As4In5N in I4/mmm, No. 139 by r²SCAN -> volume 21 Å³ per atom
Li2MgO2 in I-42d, No. 122 by r²SCAN -> volume 10 Å³ per atom
MgRhScSn in F-43m, No. 216 by r²SCAN -> volume 18 Å³ per atom
MgSSeZn in P6_3mc, No. 186 by SCAN -> volume 23 Å³ per atom
Ag2CuNiIn4 in P-6m2, 1 + 1 superlattice by PBEsol -> volume 18 Å³ per atom
yttrium orthovanadate in Cmcm, No. 63 by TM -> volume 15 Å³ per atom; vs experiment: YVO4 (I41/amd): volume = 13.28 Å³/atom (diffraction)
SrNa2SiS3Se in Cm by PET-MAD-S 1.6 (machine-learned potential) -> volume 23 Å³ per atom
Al4InN2P3 in R3m, No. 160, biaxially strained by +2% in the (0001) plane by r²SCAN -> volume 18 Å³ per atom
InSb2Ti6 in P-62m, No. 189 by r²SCAN -> volume 19 Å³ per atom
F8IY in P2_1, No. 4 by r2SCAN+rVV10 -> volume 15 Å³ per atom
AgBi2F8 in C2/m, No. 12, under an applied pressure of 10 GPa by r²SCAN -> volume 12 Å³ per atom
AgCu2Ni9 in C2/m, No. 12 by PBEsol (remark: doubtful: it relaxed to a cell whose proportions differ from the given one's by over 8%) -> volume 11 Å³ per atom
NiRh5 in P-3m1, No. 164 by rVV10 -> volume 14 Å³ per atom
Mn6FeRh in P4/mmm by r²SCAN -> volume 14 Å³ per atom
double perovskite Ba2CdWO6 in Fm-3m by r²SCAN -> volume 15 Å³ per atom
BiSb2Se4 in Cmcm by r2SCAN+rVV10 -> volume 27 Å³ per atom
Al7LiN6O2 in P-3m1, No. 164 by r²SCAN -> volume 10 Å³ per atom
Ag4S4Ti in I-42m, No. 121 by r²SCAN -> volume 22 Å³ per atom
indium manganite in P6_3cm, No. 185 by r2SCAN+U -> volume 12 Å³ per atom
EuMg2Sb2 in P-3m1 by r2SCANh -> volume 30 Å³ per atom; vs experiment: volume = 29.49 Å³/atom (diffraction)
AsBaCa2Sb in P4mm, No. 99 by r2SCAN+rVV10 -> volume 39 Å³ per atom
Ga3N3OZn in R3m, No. 160 by r²SCAN -> volume 12 Å³ per atom
AsLi2RbS4 in I-42m, No. 121 by r²SCAN -> volume 24 Å³ per atom
GaO2TeY in P4mm, No. 99 by PBEsol -> volume 18 Å³ per atom
Ge2Mg3Sr in C2/m, No. 12 by r²SCAN -> volume 23 Å³ per atom
Sr6Pd3Ag in P21/m by r²SCAN -> volume 35 Å³ per atom
triniobium octabromide in P-3m1, No. 164 by r2SCAN+rVV10 -> volume 26 Å³ per atom; vs experiment: Nb3Br8 (R-3m): volume = 25.64 Å³/atom (diffraction)
BaAgO2 in P4/mmm by PBEsol -> volume 16 Å³ per atom
h-magnesium oxide, biaxially strained by -0.75% in the (11-20) plane by HSE06 -> volume 11 Å³ per atom; vs experiment: unstrained MgO (Fm-3m): volume = 9.35 Å³/atom (300 K, diffraction)
AsPbSc4Te2 in P2/m, No. 10 by r2SCAN+rVV10 -> volume 24 Å³ per atom
NiRu6Ta5 in Immm, No. 71 by r²SCAN -> volume 15 Å³ per atom
Cu7Hg3 in C2/m, No. 12, +1.5% strain applied along the [001] axis by r²SCAN -> volume 14 Å³ per atom